ErOsB2 in Pnma; r2SCAN (remark: 4f levels left out); energy above the convex hull 0.0 meV/atom; Fermi-level density of states 0.35 per eV per atom; Sommerfeld parameter γ from the bare DOS at E_F 3.32 mJ/(mol K²); mass per unit volume 12.94 g/cm3; DFT+SOC formation energy -0.683 eV atom⁻¹
CsRbAu2Hg2 in P-3m1; r2SCAN; energy above the convex hull 9 meV/atom; E_coh per atom 1.84 eV atom⁻¹; Fermi-level density of states 0.26 per eV per atom; Sommerfeld parameter γ from the bare DOS at E_F 3.72 mJ/(mol K²); mass per unit volume 8.25 g/cm3; DFT+SOC formation energy -0.292 eV atom⁻¹
Li2Pd4HgPb in R-3m; r2SCAN; energy above the convex hull 17 meV/atom; E_coh per atom 3.25 eV atom⁻¹; Fermi-level density of states 0.41 per eV per atom; Sommerfeld parameter γ from the bare DOS at E_F 7.76 mJ/(mol K²); mass per unit volume 10.86 g/cm3; DFT+SOC formation energy -0.402 eV atom⁻¹
YCd2 in P6/mmm; r2SCAN; energy above the convex hull 0.0 meV/atom; E_coh per atom 2.47 eV atom⁻¹; Fermi-level density of states 0.61 per eV per atom; Sommerfeld parameter γ from the bare DOS at E_F 4.32 mJ/(mol K²); mass per unit volume 7.14 g/cm3
Ti5ZnAl4 in P4/mmm; r2SCAN; energy above the convex hull 0.0 meV/atom; E_coh per atom 4.34 eV atom⁻¹; Fermi-level density of states 0.61 per eV per atom; Sommerfeld parameter γ from the bare DOS at E_F 14.5 mJ/(mol K²); mass per unit volume 4.29 g/cm3
Ta6Fe5Ru in Cmmm; r2SCAN; energy above the convex hull 46 meV/atom; E_coh per atom 6.56 eV atom⁻¹; Fermi-level density of states 0.63 per eV per atom; Sommerfeld parameter γ from the bare DOS at E_F 18.0 mJ/(mol K²); mass per unit volume 13.86 g/cm3; DFT+SOC formation energy -0.130 eV atom⁻¹
Ca5In6 in Immm; r2SCAN; energy above the convex hull 108 meV/atom; E_coh per atom 2.74 eV atom⁻¹; Fermi-level density of states 0.42 per eV per atom; Sommerfeld parameter γ from the bare DOS at E_F 11.0 mJ/(mol K²); mass per unit volume 4.68 g/cm3
Y2Co12B7 in P-6; r2SCAN; energy above the convex hull 146 meV/atom; E_coh per atom 5.36 eV atom⁻¹; Fermi-level density of states 0.64 per eV per atom; Sommerfeld parameter γ from the bare DOS at E_F 31.7 mJ/(mol K²); mass per unit volume 7.73 g/cm3
TiNb4Te8 in P63/mmc; r2SCAN+rVV10; energy above the convex hull 0.0 meV/atom; E_coh per atom 4.64 eV atom⁻¹; Fermi-level density of states 0.35 per eV per atom; Sommerfeld parameter γ from the bare DOS at E_F 10.8 mJ/(mol K²); mass per unit volume 7.18 g/cm3; DFT+SOC formation energy -0.626 eV atom⁻¹
Ba2Cu3As4 in Ibam; r2SCAN; energy above the convex hull 0.0 meV/atom; E_coh per atom 3.72 eV atom⁻¹; Fermi-level density of states 0.29 per eV per atom; Sommerfeld parameter γ from the bare DOS at E_F 6.12 mJ/(mol K²); mass per unit volume 6.36 g/cm3
La8Ni2Ir in C2/m; r2SCAN; energy above the convex hull 42 meV/atom; E_coh per atom 4.63 eV atom⁻¹; Fermi-level density of states 0.91 per eV per atom; Sommerfeld parameter γ from the bare DOS at E_F 23.6 mJ/(mol K²); mass per unit volume 6.71 g/cm3; DFT+SOC formation energy -0.268 eV atom⁻¹
Ca4CuAg3 in Pmm2; r2SCAN; energy above the convex hull 13 meV/atom; E_coh per atom 2.85 eV atom⁻¹; Fermi-level density of states 0.59 per eV per atom; Sommerfeld parameter γ from the bare DOS at E_F 11.20 mJ/(mol K²); mass per unit volume 4.36 g/cm3
BaPd4As2 in Cmmm; r2SCAN; energy above the convex hull 37 meV/atom; E_coh per atom 4.13 eV atom⁻¹; Fermi-level density of states 0.52 per eV per atom; Sommerfeld parameter γ from the bare DOS at E_F 8.54 mJ/(mol K²); mass per unit volume 8.33 g/cm3
Mg6CrVO8 in P4/mmm; r2SCAN+U; energy above the convex hull 89 meV/atom; Fermi-level density of states 0.04 per eV per atom; Sommerfeld parameter γ from the bare DOS at E_F 1.6 mJ/(mol K²); mass per unit volume 4.07 g/cm3
Cu10Al3 in P6_3/m; r2SCAN; energy above the convex hull 0.0 meV/atom; E_coh per atom 4.01 eV atom⁻¹; Fermi-level density of states 0.31 per eV per atom; Sommerfeld parameter γ from the bare DOS at E_F 9.5 mJ/(mol K²); mass per unit volume 7.63 g/cm3
NiPt2B in Pnma; r2SCAN; energy above the convex hull 41 meV/atom; E_coh per atom 5.76 eV atom⁻¹; Fermi-level density of states 0.58 per eV per atom; Sommerfeld parameter γ from the bare DOS at E_F 5.48 mJ/(mol K²); mass per unit volume 15.61 g/cm3; DFT+SOC formation energy -0.193 eV atom⁻¹
W3BC in Cmcm; r2SCAN; energy above the convex hull 83 meV/atom; E_coh per atom 7.69 eV atom⁻¹; Fermi-level density of states 0.37 per eV per atom; Sommerfeld parameter γ from the bare DOS at E_F 4.40 mJ/(mol K²); mass per unit volume 16.39 g/cm3; DFT+SOC formation energy -0.123 eV atom⁻¹
Sc12Co6Cu in Im-3; r2SCAN; energy above the convex hull 93 meV/atom; E_coh per atom 4.37 eV atom⁻¹; Fermi-level density of states 0.73 per eV per atom; Sommerfeld parameter γ from the bare DOS at E_F 32.9 mJ/(mol K²); mass per unit volume 4.49 g/cm3
SrIr4B4 in P42/n; r2SCAN; energy above the convex hull 0.0 meV/atom; E_coh per atom 6.65 eV atom⁻¹; Fermi-level density of states 0.51 per eV per atom; Sommerfeld parameter γ from the bare DOS at E_F 10.89 mJ/(mol K²); mass per unit volume 12.75 g/cm3; DFT+SOC formation energy -0.513 eV atom⁻¹
PrCuPb in P6_3/mmc; r2SCAN (remark: 4f levels left out); energy above the convex hull 46 meV/atom; Fermi-level density of states 0.24 per eV per atom; Sommerfeld parameter γ from the bare DOS at E_F 1.68 mJ/(mol K²); mass per unit volume 9.15 g/cm3; DFT+SOC formation energy -0.496 eV atom⁻¹
Hf3NiIr2Al3 in P-62m; r2SCAN; energy above the convex hull 0.0 meV/atom; E_coh per atom 6.32 eV atom⁻¹; Fermi-level density of states 0.31 per eV per atom; Sommerfeld parameter γ from the bare DOS at E_F 6.48 mJ/(mol K²); mass per unit volume 11.9 g/cm3; DFT+SOC formation energy -0.910 eV atom⁻¹
Ba2Pt3Si5 in Ibam; r2SCAN; energy above the convex hull 92 meV/atom; E_coh per atom 5.20 eV atom⁻¹; Fermi-level density of states 0.30 per eV per atom; Sommerfeld parameter γ from the bare DOS at E_F 7.1 mJ/(mol K²); mass per unit volume 8.49 g/cm3; DFT+SOC formation energy -0.744 eV atom⁻¹
FrYCuS3 in Cmcm; r2SCAN+rVV10; energy above the convex hull 27 meV/atom; Fermi-level density of states 0.36 per eV per atom; Sommerfeld parameter γ from the bare DOS at E_F 5.10 mJ/(mol K²); mass per unit volume 4.88 g/cm3; DFT+SOC formation energy -1.492 eV atom⁻¹
ordered ThSb0.5As0.25P0.25 in P2/m; r2SCAN+rVV10; energy above the convex hull 0.0 meV/atom; E_coh per atom 6.09 eV atom⁻¹; Fermi-level density of states 0.41 per eV per atom; Sommerfeld parameter γ from the bare DOS at E_F 1.92 mJ/(mol K²); mass per unit volume 9.18 g/cm3; DFT+SOC formation energy -1.387 eV atom⁻¹
ScNiIn in Pmma; r2SCAN; energy above the convex hull 0.0 meV/atom; E_coh per atom 4.22 eV atom⁻¹; Fermi-level density of states 0.74 per eV per atom; Sommerfeld parameter γ from the bare DOS at E_F 5.22 mJ/(mol K²); mass per unit volume 6.80 g/cm3
Ge2SbO6 in C2/c; r2SCAN; energy above the convex hull 177 meV/atom; E_coh per atom 4.57 eV atom⁻¹; Fermi-level density of states 0.09 per eV per atom; Sommerfeld parameter γ from the bare DOS at E_F 1.89 mJ/(mol K²); mass per unit volume 4.78 g/cm3; DFT+SOC formation energy -1.529 eV atom⁻¹
Ba2Pd4Zn3In in P-4m2; r2SCAN; energy above the convex hull 71 meV/atom; E_coh per atom 3.30 eV atom⁻¹; Fermi-level density of states 0.46 per eV per atom; Sommerfeld parameter γ from the bare DOS at E_F 10.9 mJ/(mol K²); mass per unit volume 7.69 g/cm3
LaNiO3 in Pnma; r2SCAN+U; energy above the convex hull 0.0 meV/atom; Fermi-level density of states 0.13 per eV per atom; Sommerfeld parameter γ from the bare DOS at E_F 1.55 mJ/(mol K²); mass per unit volume 7.16 g/cm3; vs lab value: LaNiO3 (R-3c): Sommerfeld coefficient = 11.7 mJ/(mol K²) (on a single crystal); LaNiO3 (rhombohedral, R-3c): density = 7.219 g/cm³
Y2Ir3PtSi4 in P-4m2; r2SCAN; energy above the convex hull 51 meV/atom; E_coh per atom 6.53 eV atom⁻¹; Fermi-level density of states 0.34 per eV per atom; Sommerfeld parameter γ from the bare DOS at E_F 7.9 mJ/(mol K²); mass per unit volume 10.58 g/cm3; DFT+SOC formation energy -1.123 eV atom⁻¹
CaAuIn4 in Pmma; r2SCAN; energy above the convex hull 94 meV/atom; E_coh per atom 2.88 eV atom⁻¹; Fermi-level density of states 0.39 per eV per atom; Sommerfeld parameter γ from the bare DOS at E_F 5.46 mJ/(mol K²); mass per unit volume 7.66 g/cm3; DFT+SOC formation energy -0.366 eV atom⁻¹
Cd3InCr8S16 in R3m; r2SCAN; energy above the convex hull 8 meV/atom; E_coh per atom 3.88 eV atom⁻¹; Fermi-level density of states 0.26 per eV per atom; Sommerfeld parameter γ from the bare DOS at E_F 17.1 mJ/(mol K²); mass per unit volume 4.19 g/cm3
Tl4Se2S in Cmcm; r2SCAN+rVV10; energy above the convex hull 41 meV/atom; E_coh per atom 2.91 eV atom⁻¹; Fermi-level density of states 0.05 per eV per atom; Sommerfeld parameter γ from the bare DOS at E_F 0.77 mJ/(mol K²); mass per unit volume 7.93 g/cm3; DFT+SOC formation energy -0.295 eV atom⁻¹